DFT results

BaIr2Ge2 [Fddd, #70] by r2SCAN -> average net Bader charge per Ba atom 1.34 e, average net Bader charge per Ir atom -0.92 e, average net Bader charge per Ge atom 0.25 e
TlIrBr6 [C2/m, #12] by r2SCAN+rVV10 (remark: without LO-TO splitting) -> ω_max(Γ) 223 cm⁻¹
CeMgPt [P-62m] by r2SCAN -> atomic volume 22.7 Å³/atom [expt.: volume 22.70 Å³/atom (diffraction)]
In4AgAl3 [P4/mmm, #123] by HSE06 -> lowest ω_opt(Γ) (< 0 if imaginary) 23.58 cm⁻¹
CaHfSiO5 [C2/c], electrons by HSE06 with spin–orbit coupling -> Seebeck coefficient S at T = 300 K and doping concentration 1e+18 cm⁻³ -425 μV/K, Seebeck coefficient S at T = 300 K and doping concentration 1e+19 cm⁻³ -234 μV/K, Seebeck coefficient S at T = 300 K and doping concentration 1e+20 cm⁻³ -100 μV/K, Seebeck coefficient S at T = 300 K and doping concentration 1e+21 cm⁻³ -42 μV/K
CaMgAl [Imma, #74] by r2SCAN -> real part of the dielectric function at 633 nm -12, Im(ε) at 633 nm 15
NiVO3 [P-1, #2] by r2SCAN+U -> number of 3d electrons per nickel atom in filled states 8.2, occupied Ni 3d band centre relative to the VBM -3.61 eV, number of 3d electrons per vanadium atom in filled states 2.9, occupied V 3d band centre relative to the VBM -3.60 eV, number of 2p electrons per oxygen atom in filled states 5.0, occupied O 2p band centre relative to the VBM -4.16 eV
LiAlTe2 [I4/mcm] by PET-MAD-S 1.6 (machine-learned potential) -> lowest ω_opt(Γ) (< 0 if imaginary) -113.9 cm⁻¹
BaMo3Se3 [P63/m, #176], v(Ba)⁰ center, Ba-rich growth conditions by r2SCAN -> unrelaxed defect formation energy 2.37 eV, total magnetic moment change ΔM 0.0 μ_B
Nb3MoRu2 [P4/mmm, #123], +1% equibiaxial strain in (001) by PBEsol -> atomic volume 15.9 Å³/atom
Y2Pt3AuSn4 [P-4m2, #115] by r2SCAN -> real part of the dielectric function at 633 nm 2.1, Im(ε) at 633 nm 17
MgWF6 [R-3, #148] by HSE06 -> computed smallest direct band-gap energy Eg,dir 2.18 eV
NbPdPt6 [Fmmm, #69] by r2SCAN -> shortest Nb–Pt distance 2.76 Å, dNN(Pt–Pt) 2.77 Å, shortest Nb–Pd distance 2.79 Å
hexagonal gadolinium sesquioxide [P-3m1, #164], -3.6% equibiaxial strain in (10-10) by optB88-vdW+U -> magnetic moment per atom 2.80 μB/atom
Be2BPN4 [I-4, #82] by HSE06 -> magnetic moment per atom 0.00 μB/atom
RbMgAsI6 [P312, #149], Ge(As) center, atomic chemical potentials pinned by the products of host decomposition by r2SCAN+rVV10 with HSE06 band edges -> defect formation energy at the valence band maximum (q = +1) -0.01 eV, defect formation energy at the valence band maximum (q = 0) 0.26 eV, defect formation energy at the valence band maximum (q = -1) 1.78 eV
Bi6HfO8(PO4)2 [C2, #5], N(O) center, 2b position, fractional coordinates 0, 0.76, 0.5 by r2SCAN with HSE06 band edges (remark: further charges may be stable) -> emission bandwidth at 300 K for electron capture by a center of charge 0 0.53 eV
SrMg(CO3)2 [R-3] by r2SCAN -> total (electronic + ionic) dielectric constant 8.7
CeCd2MnO6 [P21/c, #14] by r2SCAN+U -> ΔHf -2.14 eV per atom
Fe2CoPt2Ni3 [Pmmm, #47], uniaxially strained by -0.75% along [100] by EAM (force field) -> strain energy 0.126 meV per atom, uniaxial stress (tension positive) -0.443 GPa
Ni5PtSn2 [I4/mmm, #139] by r2SCAN -> C11 316 GPa, C12 123 GPa, C13 147 GPa, C33 270 GPa, C44 108 GPa, C66 67.1 GPa
Tm2O2(CN2) [P-3m1], holes by r2SCAN with spin–orbit coupling -> Seebeck coefficient S at T = 600 K and doping concentration 1e+18 cm⁻³ 792 μV/K, Seebeck coefficient S at T = 600 K and doping concentration 1e+19 cm⁻³ 594 μV/K, Seebeck coefficient S at T = 600 K and doping concentration 1e+20 cm⁻³ 396 μV/K, Seebeck coefficient S at T = 600 K and doping concentration 1e+21 cm⁻³ 201 μV/K
LuCu6O8I [Fm-3m, #225] by HSE06 -> largest unsigned sphere-projected magnetic moment among copper sites 0.58 μ_B
Sr2Au2Zn [Immm, #71] by r2SCAN -> magnitude of CQ(Zn) 16.9 MHz, highest zero-field quadrupole resonance frequency of the Zn nuclei 5.05 MHz
LaPdSn3 [Pmn21] by r2SCAN -> Fermi-level density of states g(EF) in the presence of SOC 0.25 per eV per atom
CrRu2Rh6 [C2/m, #12] by r2SCAN+rVV10 (remark: doubtful: it includes the strain energy of another functional's geometry) -> ΔHf 0.01 eV per atom
Ti2SiC [P63/mmc] by r2SCAN -> elastic shear modulus 128 GPa, Young's modulus E 309 GPa
C3H5N5O [P21/c, #14] by r2SCAN+rVV10 -> C46 -6.3 GPa
Ga3BP4 [Amm2, #38] by PBEsol (remark: doubtful) -> electron effective mass m* 0.38 m0
KLaGeS4 [P21, #4] by r2SCAN+rVV10 -> rms atomic displacement of potassium per Cartesian direction at 298 K 0.167 Å, rms atomic displacement of lanthanum per Cartesian direction at 298 K 0.113 Å, rms atomic displacement of germanium per Cartesian direction at 298 K 0.109 Å, rms atomic displacement of sulfur per Cartesian direction at 298 K 0.126 Å
Fr2TeS2 [Cmc21] by r2SCAN+rVV10 -> E_above_hull 0.0 meV per atom, volumetric mass density 5.68 g/cm³, formation energy per atom including spin-orbit coupling -0.985 eV per atom
PbTm2S4 [Pnma] by r2SCAN -> F_vib(50 K) 29 meV per atom, F_vib(100 K) 24 meV per atom, F_vib(200 K) 1 meV per atom, F_vib(298 K) -32 meV per atom, F_vib(600 K) -177 meV per atom, F_vib(1000 K) -429 meV per atom